Simulation summary

Formula, Space group, Theory, Remark, Result, lab value
Mg5HfPd6, Immm, r²SCAN, -, energy above hull (E_hull) 0.0 meV per atom; atomisation energy per atom 4.01 eV per atom; density of states at the Fermi level 0.42 per eV per atom; γ_band 12.0 mJ/(mol K²); ρ_calc 7.99 g/cc; E_form (SOC) -0.718 eV per atom, -
tetragonal La-Mg-Zn-Ga compound LaMgZnGa2, #119, r²SCAN, -, energy above hull (E_hull) 7 meV per atom; atomisation energy per atom 3.11 eV per atom; density of states at the Fermi level 0.28 per eV per atom; γ_band 3.30 mJ/(mol K²); ρ_calc 5.81 g/cc, -
orthorhombic Sc-Pt-Au compound Sc4PtAu3, #25, r²SCAN, -, energy above hull (E_hull) 4 meV per atom; atomisation energy per atom 4.98 eV per atom; density of states at the Fermi level 0.75 per eV per atom; γ_band 14.16 mJ/(mol K²); ρ_calc 10.22 g/cc; E_form (SOC) -1.001 eV per atom, -
orthorhombic La3Ag4Si4 (lanthanum silver silicide), #71, r²SCAN, -, energy above hull (E_hull) 29 meV per atom; atomisation energy per atom 4.36 eV per atom; density of states at the Fermi level 0.42 per eV per atom; γ_band 10.9 mJ/(mol K²); ρ_calc 6.60 g/cc, -
Hf3ZrC, Pm-3m, r²SCAN, -, lowest zone-center optical phonon frequency (negative if imaginary) 72.53 cm⁻¹; α_V/3 (300 K) 5.409 10⁻⁶/K; Grüneisen coefficient at a temperature of 300 K 1.135; constant-pressure heat capacity at 300 K 117.75 J/(mol K); standard entropy at 298.15 K 180.30 J/(mol K), -
B2 NiSi, Pm-3m, r²SCAN with the coupling to phonons, -, "r2SCAN electronic specific heat coefficient γ, including any spin-orbit correction 1.48 mJ/(mol K²)", NiSi (Pnma): Sommerfeld coefficient = 1.73 mJ/(mol K²)
hexagonal Hf-Cu-Sn compound Hf5CuSn3, #193, "r²SCAN, harmonic, at constant volume", -, "constant-volume heat capacity at 298 K (r2SCAN, harmonic approximation) 216.9 J/(mol K)", -
tetragonal Mn-Fe-Rh compound Mn4FeRh5, #123, r²SCAN, -, energy above hull (E_hull) 6 meV per atom; atomisation energy per atom 4.87 eV per atom; density of states at the Fermi level 0.63 per eV per atom; γ_band 14.9 mJ/(mol K²); ρ_calc 9.51 g/cc, -
orthorhombic La2O2S3Sn, #62, r²SCAN, -, vibrational entropy S_vib at T = 50 K 25.6 J/(mol K); vibrational entropy S_vib at T = 100 K 76.8 J/(mol K); vibrational entropy S_vib at T = 200 K 168.0 J/(mol K); vibrational entropy S_vib at T = 298 K 235.2 J/(mol K); vibrational entropy S_vib at T = 600 K 365.6 J/(mol K); vibrational entropy S_vib at T = 1000 K 465.6 J/(mol K), -
amorphous In54Zn46 oxide, -, r²SCAN+rVV10, a learned potential made the glass, vibrational entropy (300 K) 2.80 k_B per atom; zero-point energy per atom 58.1 meV per atom, -
L12-ordered CoNi3, -, PBEsol+DMFT, -, Sommerfeld coefficient γ 112.36 mJ/(mol K²), -
monoclinic BaGa2O6Si, #15, r²SCAN, -, Cv (T = 50 K) 38 J/(mol K); Cv (T = 100 K) 84 J/(mol K); Cv (T = 200 K) 146 J/(mol K); Cv (T = 298 K) 181 J/(mol K); Cv (T = 600 K) 225 J/(mol K); Cv (T = 1000 K) 239 J/(mol K), -
tetragonal Ti-Nb-Ga compound Ti2NbGa4, #139, r²SCAN, -, energy above hull (E_hull) 51 meV per atom; atomisation energy per atom 4.31 eV per atom; density of states at the Fermi level 0.48 per eV per atom; γ_band 7.84 mJ/(mol K²); ρ_calc 7.01 g/cc, -
Rb2PtCl6, Fm-3m, r²SCAN+rVV10, -, Cv (T = 50 K) 89.1 J/(mol K); Cv (T = 100 K) 149.4 J/(mol K); Cv (T = 200 K) 196.2 J/(mol K); Cv (T = 298 K) 210.6 J/(mol K); Cv (T = 600 K) 220.5 J/(mol K); Cv (T = 1000 K) 223.2 J/(mol K), -
monoclinic Pd-Au-In compound Pd4AuIn, #12, r²SCAN, -, energy above hull (E_hull) 17 meV per atom; atomisation energy per atom 4.06 eV per atom; density of states at the Fermi level 0.37 per eV per atom; γ_band 5.16 mJ/(mol K²); ρ_calc 12.74 g/cc; E_form (SOC) -0.358 eV per atom, -
hexagonal BNd3O9W, #173, r²SCAN, -, Cv (T = 50 K) 46 J/(mol K); Cv (T = 100 K) 115 J/(mol K); Cv (T = 200 K) 204 J/(mol K); Cv (T = 298 K) 255 J/(mol K); Cv (T = 600 K) 315 J/(mol K); Cv (T = 1000 K) 336 J/(mol K), -
PtCoCu2Al4, I4/mmm, PBEsol+DMFT, -, Sommerfeld coefficient γ 9.064 mJ/(mol K²), -
La2SbTe3, P4/nmm, r²SCAN+rVV10, -, energy above hull (E_hull) 7 meV per atom; atomisation energy per atom 4.69 eV per atom; density of states at the Fermi level 0.16 per eV per atom; γ_band 2.28 mJ/(mol K²); ρ_calc 6.88 g/cc; E_form (SOC) -1.564 eV per atom, -
tetragonal Ni-Au compound NiAu7, #139, PBEsol+DMFT, -, Sommerfeld coefficient γ 13.616 mJ/(mol K²), -
orthorhombic HfW2TiO8 (hafnium tungsten titanium oxide), #44, PBEsol+DMFT, -, Sommerfeld coefficient γ 10.99 mJ/(mol K²), -
tetragonal ScPt7Ge2 (scandium platinum germanide), #139, r²SCAN, -, energy above hull (E_hull) 14 meV per atom; atomisation energy per atom 5.88 eV per atom; density of states at the Fermi level 0.27 per eV per atom; γ_band 6.4 mJ/(mol K²); ρ_calc 15.89 g/cc; E_form (SOC) -0.682 eV per atom, -
rhombohedral Ba3Tm4O9 (barium thulium oxide), #155, r²SCAN, -, vibrational entropy S_vib at T = 50 K 58 J/(mol K); vibrational entropy S_vib at T = 100 K 157 J/(mol K); vibrational entropy S_vib at T = 200 K 328 J/(mol K); vibrational entropy S_vib at T = 298 K 456 J/(mol K); vibrational entropy S_vib at T = 600 K 710 J/(mol K); vibrational entropy S_vib at T = 1000 K 909 J/(mol K), -
monoclinic Ca-Ir-Al-Sn compound Ca2Ir2AlSn3, #8, r²SCAN, -, energy above hull (E_hull) 91 meV per atom; atomisation energy per atom 4.64 eV per atom; density of states at the Fermi level 0.41 per eV per atom; γ_band 7.76 mJ/(mol K²); ρ_calc 8.15 g/cc; E_form (SOC) -0.661 eV per atom, -
"amorphous Al–Si–La–O–N (26.1 at.% Al, 9 at.% Si, 7.7 at.% La, 34.3 at.% O and 22.9 at.% N)", -, r²SCAN+rVV10, a learned potential made the glass, vibrational entropy (300 K) 1.78 k_B per atom; zero-point energy per atom 89.0 meV per atom, -